r2SCAN+rVV10 predicts that C18H10S2 in P21/c, monoclinic has a valence-band separation Ev1 − Ev2 of 0.09 eV.

rVV10 predicts that ClBr in P21/c, monoclinic has a min. optical phonon freq. at Γ (imag. as negative) of 27.11 cm^-1.

r2SCAN+U predicts that CoPO4 in P21, monoclinic has a calculated electronic band gap of 1.58 eV.

r2SCAN meta-GGA gives V6FeRu in Cmmm, orthorhombic a reflection dip wavelength λ_dip of 460 nm and a minimum reflectance of the dip of 56 %.

r2SCAN meta-GGA gives Sc2Se3 in P-31c a modulus of elasticity in shear of 34.1 GPa, an E-modulus of 84.5 GPa, a Poisson coefficient of 0.24, a theoretical density of 4.40 g/cm^3, a hydrostatic bulk modulus of 54.3 GPa and a universal anisotropy index A^U of 0.02. As measured, Sc2Se3 (Sc2S3 type, orthorhombic, Fddd) has a density of 4.55 g/cm³ (298 K).

r2SCAN meta-GGA gives NiRuZnGa in Pmmm, orthorhombic a Ni 3d PDOS at EF (states/eV/Ni atom) of 0.36, a Ru 4d PDOS at EF (states/eV/Ru atom) of 0.78, a Zn 3d PDOS at EF (states/eV/Zn atom) of 0.030, a Ga 4s PDOS at EF (states/eV/Ga atom) of 0.017 and a Ga 4p PDOS at EF (states/eV/Ga atom) of 0.13.

r2SCAN meta-GGA gives Sr3ScTiO6 in R-3c, rhombohedral (remark: the magnetic order is undecided) a net magnetic moment μ of 0.00 μ_B/atom.

r2SCAN+SOC predicts that RbPt2Se3 in R-3m (remark: The undoped crystal's own electrons and holes change the coefficient by 10 μV/K or more up to 10¹⁹ per cm³ at 900 K, and the second set's often at heavier doping and lower temperature too. Those values, of which some even have their sign reversed, hang on the gap, and on giving electrons and holes the same relaxation time. r2SCAN usually makes a gap too narrow. HSE06 gives these bands a gap of 1.53 eV) has a Seebeck coefficient S (undoped, DOS scattering, 600 K) of -826 uV/K and a Seebeck coefficient S (undoped, DOS scattering, 900 K) of -569 uV/K.

SevenNet-0 (machine-learned potential) predicts that NbS in P-6m2, hexagonal has a V/N of 15.8 Å3/atom. In the lab, it shows a volume of 15.55 Å³/atom (diffraction).

DFT (PBEsol) predicts that TiRh4Zn2Ge in P4/mmm has a second-order elastic constant C33 of 257.9 GPa, a second-order elastic constant C44 of 99.00 GPa, a polycrystalline Poisson's ratio ν (Hill average) of 0.344, a speed of sound (longitudinal, polycrystalline) of 5.581 km/s, an aggregate shear-wave velocity VS of 2.723 km/s and a Debye temperature ΘD from the average sound velocity of 383.1 K.

HSEsol predicts that a v_Ir^{0} center (next to 8 Ir and 4 Ni) in RuIr6Ni in P4/mmm, tetragonal (periodic cell with 32 atoms) has a DOS within ~0.4 eV of EF of 0.858 states/eV per atom.

r2SCAN+U shifted to the HSE06 gap predicts that LuCrO2 in P2/c, monoclinic has a calculated optical absorption onset relative to Eg of 0.72 eV, a lowest photon energy with direct absorption coefficient α_dir ≥ 10 μm⁻¹ of 1.18 eV, a direct absorption coefficient at 589 nm of 39 per μm and an ideal solar cell efficiency η (thickness L = 0.5 μm, direct absorption) of 6.9 %.

HSE06 hybrid DFT gives an Al7BN8(010) slab in Cm, monoclinic (Al3BN4-terminated, with N beneath, from the bulk band edges) a surface ionization potential (IP) of 6.75 eV.

r2SCAN with HSE06 band edges predicts that a v_Ta center in double perovskite Sr2NdTaO6 has a N_unpaired (q = -5) of 0.00.

r2SCAN+U+rVV10 gives NiMo2O7 in P-1, triclinic a theoretical density of 5.07 g/cm^3.

r2SCAN meta-GGA predicts that Zr8Sb in I4/mmm, tetragonal has an interband contribution to ε2 at 0.5 eV of 112, an interband contribution to ε2 at 0.75 eV of 75, an interband contribution to ε2 at 1 eV of 59, an interband contribution to ε2 at 1.25 eV of 34, an interband contribution to ε2 at 1.5 eV of 28 and an interband contribution to ε2 at 2 eV of 21.

r2SCAN meta-GGA predicts that BaMgIn2Al in I-4m2, tetragonal has a closest In–Al contact distance of 2.89 Å, a closest Mg–In contact distance of 2.89 Å and a closest Ba–In contact distance of 3.66 Å.

r2SCAN meta-GGA predicts that RbGdMo2O8 in P-3m1, trigonal has an occupation n_4d per Mo atom of 3.4, a DOS-weighted average of E − E_VBM over occupied Mo 4d states of -3.18 eV, an occupation n_2p per O atom of 4.8 and a DOS-weighted average of E − E_VBM over occupied O 2p states of -1.48 eV.

r2SCAN with HSE06 band edges predicts that an Y_Ba center in Ba3AlF9 in Pnma, orthorhombic (Wyckoff 4c, x = 0.17, y = 0.25, z = 0.54, in the chemical potential limit that most favors the defect) (remark: further charges may be stable) has a formation energy (EF = Eg/2) of -1.15 eV.

r2SCAN+SOC gives MgOs3B4 in Cmcm, orthorhombic (remark: The undoped crystal's own electrons and holes change the coefficient by 10 μV/K or more up to 10²¹ per cm³ at 300 K, up to 10²¹ at 600 K and up to 10²¹ at 900 K, and the second set's often at heavier doping and lower temperature too. Those values, of which some even have their sign reversed, hang on the overlap, and on giving electrons and holes the same relaxation time. r2SCAN can close a real gap. HSE06 gives these bands no gap) an intrinsic electrical conductivity in the c direction divided by the relaxation time at room temperature of 380 ×10¹⁸ per Ω m s, an intrinsic electrical conductivity in the c direction divided by the relaxation time at 600 K of 360 ×10¹⁸ per Ω m s and an intrinsic electrical conductivity in the c direction divided by the relaxation time at 900 K of 340 ×10¹⁸ per Ω m s.

r2SCAN meta-GGA predicts that TiWB2 in Cmcm, orthorhombic has a modulus of elasticity in shear of 222 GPa and an E-modulus of 531 GPa.

a dielectric-dependent hybrid+SOC predicts that the β-Ga2O3–β-AlGaO3 heterointerface, pseudomorphic on β-Ga2O3(010) has an electron barrier from β-Ga2O3 into β-AlGaO3 of 1.058 eV, a calculated energy gap of β-Ga2O3 of 5.041 eV and a calculated energy gap of β-AlGaO3 of 6.116 eV.

r2SCAN meta-GGA gives PaBC in Cmcm, orthorhombic a theoretical density of 11.02 g/cm^3, an E_compound − E_competing phases of -60 meV per atom, an atomisation energy per atom of 7.44 eV/atom and a N(EF) of 0.38 per eV per atom.

HSE06 hybrid DFT gives an In_Mg center (site 1 of 3) in SrMg6Ga2 in P4/mmm, tetragonal (1 out of 24) a DOS within ~0.4 eV of EF of 0.325 states/eV per atom.

DFT (PBEsol) predicts that Ti2Pt2Ag2InAl in P-4m2 has a heat of formation of -0.52 eV/atom.

r2SCAN meta-GGA predicts that K2Pd(NO3)4 in P21/c, monoclinic has an E_above_hull of 0.0 meV per atom, an atomisation energy per atom of 3.83 eV/atom and a theoretical density of 2.57 g/cm^3. When it is measured, the density is 2.48 g/cm³ (single crystal).

r2SCAN, Reuss's bound at 300 K gives Nb2Ni in I4/mcm, tetragonal a bulk modulus in the Reuss approximation at room temperature from the r2SCAN meta-GGA of 197.7 GPa.

HSE06 hybrid DFT gives Al3N2P in Cmc21, orthorhombic a calculated smallest direct gap of 3.539 eV.

r2SCAN meta-GGA gives CdSnO3 in Pnma, orthorhombic a c-axis hole effective mass of 1.6 m0, an effective mass of holes in the a direction of 3.1 m0 and a hole effective mass along the b axis of 4.5 m0.

r2SCAN+U gives GaCrV2O6 in R3, rhombohedral a root-mean-square displacement of Ga along one axis at 0 K of 0.037 Å, a root-mean-square displacement of Cr along one axis at 0 K of 0.036 Å, a root-mean-square displacement of V along one axis at 0 K of 0.037 Å and a root-mean-square displacement of O along one axis at 0 K of 0.052 Å.

r2SCAN meta-GGA gives Rh5InGa4 in P4/mmm, tetragonal an average imaginary part of the interband relative permittivity (800–2500 nm) of 24.

r2SCAN+U gives GdBiCr2O8 in Imm2, orthorhombic a V/N of 13.9 Å3/atom.